Calculated properties

With r²SCAN, we obtain for hexagonal Nd₃MnAlS₇ (space group P6₃, No. 173) a root-mean-square displacement of Nd along one axis at 298 K of 0.091 Å, a root-mean-square displacement of Mn along one axis at 298 K of 0.101 Å, a root-mean-square displacement of Al along one axis at 298 K of 0.089 Å and a root-mean-square displacement of S along one axis at 298 K of 0.091 Å.
Calculations on orthorhombic NbMo₅PtAg (space group Pmm2, No. 25) with PET-MAD-S 1.6 (machine-learned potential) (remark: without LO-TO splitting) yield a maximum zone-center phonon frequency (no LO-TO splitting) of 260 1/cm.
Calculations on V4MoMn3 (space group P4/mmm) with r²SCAN yield a mean net atomic charge of V from Bader analysis of 0.60 e, a mean net atomic charge of Mo from Bader analysis of -0.73 e and a mean net atomic charge of Mn from Bader analysis of -0.56 e.
Experiment gives TbN (Fm-3m) a volume of 15.01 Å³/atom (diffraction). With PBE+D3, we obtain for rock-salt TbN an average volume per atom of 15 Å^3/atom.